First-principles data

KI (Fm-3m), at 1 GPa | RPBE | cell volume per atom 46.2 Å³/atom [lab value: KI (Fm-3m) at ambient pressure: volume = 44.09 Å³/atom (diffraction)]
AgRh(CO3)2 (R-3) | r2SCAN+D4 | cell volume per atom 10.8 Å³/atom
half-Heusler LuNiSb | DFT (PBEsol) | cell volume per atom 19.7 Å³/atom [lab value: volume = 20.04 Å³/atom (diffraction)]
MnPdSi (Pnma) | DFT (r2SCAN) | cell volume per atom 14.2 Å³/atom
MgZnS2 (R-3m) | r2SCAN+rVV10 | cell volume per atom 16.8 Å³/atom
rock-salt BP | DFT (r2SCAN) | cell volume per atom 10.1 Å³/atom [lab value: BP (F-43m): volume = 11.68 Å³/atom (diffraction)]
fcc VH₂, -1% biaxial strain parallel to (001) | DFT (r2SCAN) | cell volume per atom 6.0 Å³/atom [lab value: unstrained VH2 (Fm-3m): volume = 6.49 Å³/atom (diffraction)]
Ca₄Ga₂As₂S₃ (R3̄m) | DFT (PBEsol) | cell volume per atom 22.4 Å³/atom
CuTh₂Te₆ (P2₁/m) | r2SCAN+rVV10 | cell volume per atom 31.2 Å³/atom
KBa₂AlTe₄ (I4̄2m) | DFT (r2SCAN) | cell volume per atom 36.8 Å³/atom
CsRu₂As₂ (I4/mmm) | DFT (r2SCAN) | cell volume per atom 24.4 Å³/atom
BP₄S₃I₃ (P2₁/m) | r2SCAN+D4 | cell volume per atom 29.0 Å³/atom
SbOI (P4/nmm) | r2SCAN+rVV10 | cell volume per atom 23.1 Å³/atom
double perovskite Ba2MgWO6 (Fm-3m) | PET-OMat-S (machine-learned potential) | cell volume per atom 13.9 Å³/atom [lab value: volume = 13.32 Å³/atom (diffraction)]
2H-SiGe, +3.6% biaxial strain parallel to (0001) | GFN1-xTB (tight binding) | cell volume per atom 24.5 Å³/atom
rock-salt CaSe | DFT (r2SCAN) | cell volume per atom 26.2 Å³/atom
Ba₃TaPb₂O₉ (P4/mmm) | SevenNet-l3i5 (machine-learned potential) | cell volume per atom 16.2 Å³/atom
MgPd₂Sn (Cmcm) | DFT (r2SCAN) | cell volume per atom 17.7 Å³/atom
MgV4O5 (R3m) | r2SCAN+U | cell volume per atom 9.9 Å³/atom
wurtzite BeO (P63mc) | SCAN | cell volume per atom 6.8 Å³/atom [lab value: volume = 6.90 Å³/atom (diffraction)]
V₂S₅ (C2/m) | DFT (PBEsol) | cell volume per atom 17.6 Å³/atom
MnPd2F6 (Cmmm) | r2SCAN+U | cell volume per atom 13.7 Å³/atom
CsWPt5Tl2 (P4/mmm) | r2SCAN+rVV10 | cell volume per atom 22.6 Å³/atom
antifluorite K₂ReCl₆ (Fm3̄m) | DFT (PBE) | cell volume per atom 28.4 Å³/atom [lab value: volume = 26.64 Å³/atom (diffraction)]